Calculated properties

Within DFT-r2SCAN, ZrCu4Si2 (space group #136) is found to have a density of 7.11 g/cm³, an energy above competing phases of -24 meV/atom, a cohesive energy of 4.76 eV/atom and a states at Fermi level of 0.33 per eV per atom.

Within DFT-r2SCAN, HfZrGe2O8 (space group #119) (remark: signs depend on the cell's orientation) is found to have a piezoelectric stress coefficient (e15) of 0.04 C/m² and a piezoelectric stress coefficient (e31) of -0.01 C/m².

Within DFT-HSE06, RbLi3Ta4O12 (space group #204) is found to have a calculated smallest direct gap of 3.925 eV.

Ca2Ir12P7 (space group #147) was studied in DFT-r2SCAN, where its calculated band gap with spin-orbit coupling equals 0.00 eV.

Within a dielectric-dependent hybrid with spin–orbit coupling, the β-Al0.25In0.25Ga1.5O3/β-Ga2O3 interface, pseudomorphic on β-Ga2O3(−201) is found to have an electron barrier from the first layer into the second of -0.099 eV, a calculated first layer's gap of 5.051 eV and a calculated second layer's gap of 5.050 eV.

Cr4Mn3 (space group #139) was studied in DFT-r2SCAN (remark: metallic, and in good metals electrons carry most of the heat), where its bulk over shear modulus equals 1.14, its longitudinal sound speed equals 5.64 km/s, its transverse sound speed equals 3.59 km/s, its mean sound speed equals 3.95 km/s, its Debye temperature equals 487 K and its minimum lattice thermal conductivity equals 1.2 W/(m K).

Within SevenNet-l3i5 (machine-learned potential), Co3IrPt4Si4 (space group I-42m) is found to have a shear modulus (Hill average) of 43.19 GPa, a Young's modulus (Hill average) of 121.6 GPa, a highest zone-centre vibration of the computed cell of 433.8 cm⁻¹, an energy of mixing from CoPtSi and IrPtSi in the P4/nmm structure of -4.415 meV/atom, a Poisson's ratio (Hill average) of 0.408 and a longitudinal speed of sound in a polycrystal of 4.608 km/s.

NdTeO3Br (space group #129) was studied in r2SCAN+rVV10, where its electron density of states mass equals 0.36 m_e, its effective density of conduction states at 300 K equals 5.4e+18 per cm³, its distance to the next conduction band equals 0.53 eV, its hole mass equals 1.6 m_e, its hole density of states mass equals 6.7 m_e and its effective density of valence states at 300 K equals 4.4e+20 per cm³.

AuAsO2 (space group C2) was studied in r2SCAN+rVV10 shifted to the HSE06 gap, where its refractive index at long wavelengths equals 2.30, its electronic permittivity equals 5.27, its refractive index at 589 nm equals 2.55, its birefringence at long wavelengths equals 0.539, its birefringence at 589 nm equals 0.998 and its onset of direct absorption at 1 per μm equals 2.33 eV.

ZnGaCrO4 (space group #74) (at 600 kelvin) was studied in r2SCAN+U, where its frequency below which heat is carried (50%) equals 70 cm-1 and its frequency below which heat is carried (90%) equals 199 cm-1.

Ca4Al2Si2O11 (space group #5) was studied in DFT-r2SCAN (remark: signs depend on the cell's orientation), where its second-harmonic coefficient (d23) equals -0.61 pm/V, its second-harmonic coefficient (d16) equals 0.25 pm/V, its second-harmonic coefficient (d22) equals 0.21 pm/V and its second-harmonic coefficient (d14) equals 0.09 pm/V.

Li4MnI6F (space group #216) was studied in DFT-HSE06, where its calculated gap of one spin equals 3.82 eV.

Holes in zinc-blende BeS (space group F-43m) was studied in HSE06 with spin–orbit coupling, where its highest power factor over relaxation time (with a coefficient of at least 100 microvolt per K, 300 K) equals 17 ×10¹⁰ W/(m K² s).

Within DFT-r2SCAN, SrRhAs (space group #109) is found to have a unscreened plasma energy of free electrons of 2.84 eV, a lowest plasmon of 13.45 eV, a plasmonic quality −ε1/ε2 at 633 nm of 0.40, a sunlight absorbed by an opaque piece of 48 %, a daylight through a 10 nm film of 41 % and a width of hyperbolic range of 0.00 eV.

Within DFT (LDA), RhCu7 (space group #225) (biaxial ε_∥ = -2%, (001) plane) is found to have a volume of 11 Å³ per atom.

palladium (Pd) (space group #166) was studied in DFT-PBEsol, where its volume equals 15 Å³ per atom. Experimentally, Pd (Fm-3m) has a volume of 14.75 Å³/atom (diffraction).

GeV2C2Sn (space group #119) was studied in PET-OMat-S (machine-learned potential), where its formation energy equals 0.7 eV per atom.

PbHg3ZnS5 (space group #160) was studied in MACE-MPA-0 (machine-learned potential), where its formation energy equals -0.3 eV per atom.

Within r2SCAN with spin–orbit coupling, Li10B14O25Cl2 (space group #196) is found to have a valence spin splitting of 2 meV and a conduction spin splitting of 0.00 meV.

Within DFT-HSE06, a H–P defect pair (H_{i}–P_{Si}) in zirconium silicate (ZrSiO4) (space group #141) is found to have a transition level above valence band (+2/0) of 4.27 eV, a transition level below conduction band (+2/0) of 2.18 eV, a transition level above valence band (0/-2) of 5.82 eV and a transition level below conduction band (0/-2) of 0.63 eV.

Within DFT-HSE06, cadmium silicon phosphide (CdSiP2) (space group #33) is found to have a calculated band gap of 2.3 eV. Experimentally, CdSiP2 (chalcopyrite, I-42d) has a band gap of 2.2 eV (298 K).

The (411) surface of Cu5Au4 (space group I4/mmm) was studied in DFT-r2SCAN, where its surface energy equals 1.2 J/m².

Within DFT-r2SCAN, PdPtAgIn (space group F-43m) is found to have a plasma frequency of 7.20 eV, a rms Fermi velocity of 9.49 ×10⁵ m/s and a resistivity times mean free path of 9.32 ×10⁻¹⁶ Ω m².

Within r2SCAN+rVV10, K3Y2InS6 (space group C2/m) is found to have a volume of 25 Å³ per atom.

In2Al3GaTe5Se (space group #8) was studied in PET-OMAD-S+D3(BJ) (machine-learned potential), where its bulk modulus equals 29 GPa.

Within DFT-r2SCAN, Mo3Mn3N (space group #227) is found to have a quadrupole coupling size (N) of 0.240 MHz and a highest NQR line (N) of 0.180 MHz.

Within DFT-r2SCAN, Mo2Rh6Pt (space group #69) is found to have a states at the Fermi level per eV per atom of its element (Mo 4d) of 1.02, a states at the Fermi level per eV per atom of its element (Rh 4d) of 0.88 and a states at the Fermi level per eV per atom of its element (Pt 5d) of 0.51.

RbLi(BH4)2 (space group Cmc21) was studied in DFT-r2SCAN, where its largest electrons' part of the Pockels coefficient equals 0.14 pm/V.

Within r2SCAN+rVV10, cubic Cu3VS4(110)/cubic Gd2O3(110) is found to have a shortest distance across of 1.83 Å.

Within DFT-r2SCAN, WRuB (space group #12) is found to have a plasma frequency of 4.84 eV, a rms Fermi velocity of 4.66 ×10⁵ m/s, a resistivity times mean free path of 10.3 ×10⁻¹⁶ Ω m², a lowest plasma frequency of 4.39 eV, a highest plasma frequency of 5.17 eV and a resistivity times mean free path along best axis of 8.51 ×10⁻¹⁶ Ω m².

Within r2SCAN+rVV10, Zn2IBr3 (space group #25) is found to have a hole density of states mass of 2.4 m_e, an effective density of valence states at 300 K of 9.5e+19 per cm³ and a distance to the next valence band of 1.25 eV.

Sr3BiO6 (space group #148) was studied in DFT-r2SCAN, where its formation energy equals -2.2 eV per atom.